Computed values

r2SCAN+U shifted to the HSE06 gap gives YInMo2O8 [P-3m1] a long-wavelength index of refraction of 1.93, a high-frequency relative permittivity of 3.74, an index of refraction n for 589 nm light of 2.00, a zero-frequency electronic birefringence Δn(0) of 0.028, a birefringence at 589 nm of 0.020 and an Abbe no. of 21.

r2SCAN with HSE06 band edges predicts that interstitial N in β-SrCN2 [R-3m] (in the growth that favours it most) has a defect formation energy at the valence band maximum (q = +1) of 3.75 eV, a defect formation energy at the valence band maximum (q = 0) of 4.75 eV, a defect formation energy at the valence band maximum (q = -1) of 6.74 eV, a defect formation energy at the valence band maximum (q = -2) of 10.25 eV and a defect formation energy at the valence band maximum (q = -3) of 15.61 eV.

r2SCAN+rVV10 gives La2ZnSe4 [P2_1/m] an E_f of -1.8 eV/atom.

r2SCAN predicts that LuBiO3 [Pnma] (at 600 K) has a median free path ℓ of the phonons that carry heat of 13 nm, a v_median of heat-carrying phonons of 2.0 km s⁻¹ and a median lifetime of heat-carrying phonons of 6.4 ps.

HSE06 predicts that Sr-site La in ordered Sr0.25Ca0.75O [Pm-3m] has a (+/0) charge transition level above the VBM of 5.00 eV and a donor ionization energy (+/0) of 0.03 eV.

r2SCAN+U gives Y2MnO4(AsO4) [I-4m2] (absolute temperature 300 K) a frequency below which phonons contribute 50% of κL of 76 1/cm and a frequency below which phonons contribute 90% of κL of 193 1/cm.

PET-OMat-S (machine-learned potential) gives ScRhFeCd [F-43m] a lowest zone-centre optic mode frequency (negative when imaginary) of 118.5 1/cm.

r2SCAN gives the (110) Sc3Rh2Ag surface [P4/mmm] (6.8 Å thick film) a mean NN distance of 2.721 Å, a film thickness t from the outermost nuclear positions of 4.629 Å and a min. internuclear distance of 2.582 Å.

HSE06 predicts that Cd3Hg2Se5 [R3m] (-1% biaxial strain in the (10-10) plane) has a theoretical direct band gap of 0.656 eV.

r2SCAN+rVV10 shifted to the HSE06 gap gives Tl3Nd2HoS6 [C2/m] (remark: 4f levels left out) a theoretical offset of the absorption onset above the band gap of 0.85 eV, a photon energy at which the direct absorption coefficient reaches 10 μm⁻¹ of 3.73 eV, a linear absorption coefficient (direct transitions, 589 nm) of 0.00 per μm and a limiting efficiency of a 0.5-micrometre-thick solar cell based on the direct absorption spectrum of 3.1 %.

rev-vdW-DF2 gives Fe2BiNbO6 [R3] an E_f of -1.7 eV/atom.

r2SCAN+rVV10 predicts that AuSn2GeTe4 [P2/m] has an Au 5d projected DOS at the Fermi level (states/eV per Au atom) of 0.15, a Sn 5s projected DOS at the Fermi level (states/eV per Sn atom) of 0.14, a Sn 5p projected DOS at the Fermi level (states/eV per Sn atom) of 0.12, a Ge 4s projected DOS at the Fermi level (states/eV per Ge atom) of 0.065, a Ge 4p projected DOS at the Fermi level (states/eV per Ge atom) of 0.12 and a Te 5s projected DOS at the Fermi level (states/eV per Te atom) of 0.016.

r2SCAN gives ZrTi2Mn9 [C2/m] a magnitude of the Ti quadrupole coupling constant of 7.36 MHz and a maximum titanium nuclear quadrupole resonance (NQR) frequency of 1.56 MHz.

r2SCAN+rVV10 gives C10H5F4MnO2 [P-1] a volume per atom of 11 A^3/atom. In the lab, C10H5F4MnO2 (P-1) shows a volume of 12.01 Å³/atom (293 K, diffraction).

r2SCAN+D3(BJ) gives CsK2BiF6 [R3] (under an applied pressure of 1.5 GPa) a theoretical direct band gap of 5.299 eV.

r2SCAN+rVV10 gives Ag2S3 [Fdd2] a volume per atom of 22 A^3/atom.

r2SCAN gives Hf2V3Ge4 [P21/c] an electron occupation of the 5d subshell per hafnium atom of 3.2, a centroid of the occupied Hf 5d PDOS (EF = 0) of -3.03 eV, an electron occupation of the 3d subshell per vanadium atom of 4.0, a centroid of the occupied V 3d PDOS (EF = 0) of -2.04 eV, an electron occupation of the 4s subshell per germanium atom of 1.3 and a centroid of the occupied Ge 4s PDOS (EF = 0) of -9.86 eV.

r2SCAN+U gives SrVO3 [P4/mbm] a largest magnetic moment from the spin density integrated over an atomic sphere of 0.74 Bohr magnetons and an altermagnetic stabilisation energy, min E_other − min EAM of -68 meV per magnetic atom.

r2SCAN with HSE06 band edges gives Si on Mg's site in MgSiAsP [I212121] (in the growth that favours it most) a defect formation energy at the valence band maximum (q = +2) of -0.59 eV, a defect formation energy at the valence band maximum (q = +1) of 0.52 eV, a defect formation energy at the valence band maximum (q = 0) of 1.96 eV and a defect formation energy at the valence band maximum (q = -1) of 4.26 eV.

r2SCAN+D3(BJ)-ATM+SOC predicts that the (11-20) Ba2AuCuAs2 surface [P-6m2] (8.8 Å thick film) has a conduction band minimum below the vacuum level of 2.6 eV.

HSE06 predicts that Fe4Al3GaGe4 [I4mm] has a lowest zone-centre optic mode frequency (negative when imaginary) of 135.4 1/cm.

r2SCAN predicts that Rb4Hg3F10 [I4/mmm] has an electron effective mass m* of 0.54 m0.

HSE06 gives the As–Ag complex (As_Te–Ag_Cd) in cadmium telluride (CdTe) (remark: shallow levels aren't counted) a most positive stable net charge of 2 e and a lowest stable charge state of -2 e.

r2SCAN+SOC predicts that Cs2Pb2I2Cl3Br [Amm2] has an electron effective mass m* of 0.19 m0.